pyrite-type OsS<sub>2</sub>; revPBE+D3; volume per atom 14.6 Å³ per atom [expt.: volume 14.79 Å³/atom (diffraction)]
CeHf<sub>3</sub>O<sub>8</sub> in P-1, no. 2; r2SCAN meta-GGA; volume per atom 12.2 Å³ per atom
Cd<sub>8</sub>S<sub>6</sub>SeTe in R3m, no. 160; Stillinger-Weber (force field); volume per atom 26.2 Å³ per atom
ScHfW<sub>3</sub>C<sub>5</sub> in Pmma, no. 51; r2SCAN meta-GGA; volume per atom 11.0 Å³ per atom
Zn<sub>2</sub>Cd<sub>2</sub>SeS<sub>2</sub>Te in Cm, no. 8; Stillinger-Weber (force field); volume per atom 25.1 Å³ per atom
Cs<sub>8</sub>CrO<sub>5</sub>(N<sub>3</sub>)<sub>3</sub>F in C2, no. 5; r2SCAN meta-GGA; volume per atom 25.2 Å³ per atom
Fe2P2O7 in C2/m, +1% uniaxial strain along [010]; HSE06 hybrid DFT; volume per atom 11.0 Å³ per atom [expt.: unstrained Fe2P2O7 (P21/c): volume 10.37 Å³/atom (296 K, diffraction)]
Ba2As in Fm-3m; rev-vdW-DF2; volume per atom 39.4 Å³ per atom [expt.: Ba2As (I4/mmm): volume 38.07 Å³/atom (diffraction)]
Sc<sub>2</sub>PdIn in P4/mmm, no. 123; r2SCAN meta-GGA; volume per atom 20.1 Å³ per atom
Al<sub>6</sub>TcSi<sub>16</sub>SeO<sub>48</sub> in P1, no. 1; r²SCAN+rVV10; volume per atom 12.2 Å³ per atom
AlAuB<sub>4</sub> in P6/mmm, no. 191, under 9 GPa; MS2; volume per atom 9.0 Å³ per atom
Fe<sub>3</sub>Al in Fm-3m, no. 225; OFR2; volume per atom 11.5 Å³ per atom
PdIn in Pm-3m, no. 221; PBE0; volume per atom 17.5 Å³ per atom
Hf<sub>2</sub>TiSSe<sub>5</sub> in P3m1, no. 156; r²SCAN+D3(BJ); volume per atom 23.6 Å³ per atom
K<sub>4</sub>La<sub>3</sub>YS<sub>8</sub> in R-3m, no. 166; r²SCAN+rVV10; volume per atom 27.9 Å³ per atom
K<sub>2</sub>NaCrF<sub>6</sub> in Fm-3m, no. 225; r²SCAN+U; volume per atom 14.0 Å³ per atom [expt.: volume 14.17 Å³/atom (293 K, diffraction)]
Zr<sub>0.35</sub>Mo<sub>0.65</sub>S<sub>2</sub> in R3m, no. 160, random mixed crystal; r²SCAN+rVV10; volume per atom 19.4 Å³ per atom
AlB2-type HfB<sub>2</sub> in P6/mmm, no. 191, +1.5% [11-20] uniaxial strain; r2SCAN meta-GGA; volume per atom 10.0 Å³ per atom [expt.: unstrained HfB2 (P6/mmm): volume 9.90 Å³/atom (diffraction)]
YMo<sub>2</sub>SbO<sub>9</sub> in C2/c, no. 15; r2SCAN meta-GGA; volume per atom 15.6 Å³ per atom
Ca<sub>3</sub>Mg<sub>2</sub>Ag<sub>4</sub> in C2/m, no. 12; r2SCAN meta-GGA; volume per atom 25.0 Å³ per atom
B20 PdGa; revTPSS; volume per atom 14.5 Å³ per atom [expt.: volume 14.68 Å³/atom (295 K, diffraction)]
B1 InN; rev-vdW-DF2; volume per atom 13.1 Å³ per atom [expt.: InN (P63mc): volume 15.39 Å³/atom (diffraction)]
CaAu<sub>6</sub>Zn<sub>2</sub> in P6/mmm, no. 191; r2SCAN meta-GGA; volume per atom 21.1 Å³ per atom
VI<sub>2</sub> in Pnnm, no. 58; r²SCAN+U+rVV10; volume per atom 31.6 Å³ per atom